Simulation summary

CuAsS2 (space group Pnma), holes by r2SCAN+SOC (remark: The undoped crystal's own electrons and holes change the coefficient by 10 μV/K or more up to 10¹⁹ per cm³ at 600 K and up to 10²⁰ at 900 K, and the second set's often at heavier doping and lower temperature too. Those values, of which some even have their sign reversed, hang on the gap, and on giving electrons and holes the same relaxation time. r2SCAN usually makes a gap too narrow) => thermopower at 300 K for a doping level of 1e+18 cm⁻³ 546 μV K⁻¹, thermopower at 300 K for a doping level of 1e+19 cm⁻³ 348 μV K⁻¹, thermopower at 300 K for a doping level of 1e+20 cm⁻³ 154 μV K⁻¹, thermopower at 300 K for a doping level of 1e+21 cm⁻³ 69 μV K⁻¹
face-centered cubic cadmium by r²SCAN => volume 21.7 Å³ per atom; vs experiment: Cd (P63/mmc): volume = 21.59 Å³/atom (diffraction)
In3 N3 Sc4 Zr2 (space group C2/c, no. 15) by r²SCAN => plasma energy ħω_p 3.49 eV, Fermi velocity vF (rms) 4.92 ×10⁵ m/s, ρ·λ 22.1 ×10⁻¹⁶ Ω m², minimum plasma frequency 1.44 eV, largest principal plasma frequency 4.18 eV, product of resistivity and electron mean free path along the most favourable axis 16.0 ×10⁻¹⁶ Ω m²
Al3 B1 In1 N5 (space group R3m, no. 160) by PET-OMat-S (machine-learned potential) => lowest Γ-point phonon frequency excluding acoustic modes (imaginary reported as negative) 79.91 cm-1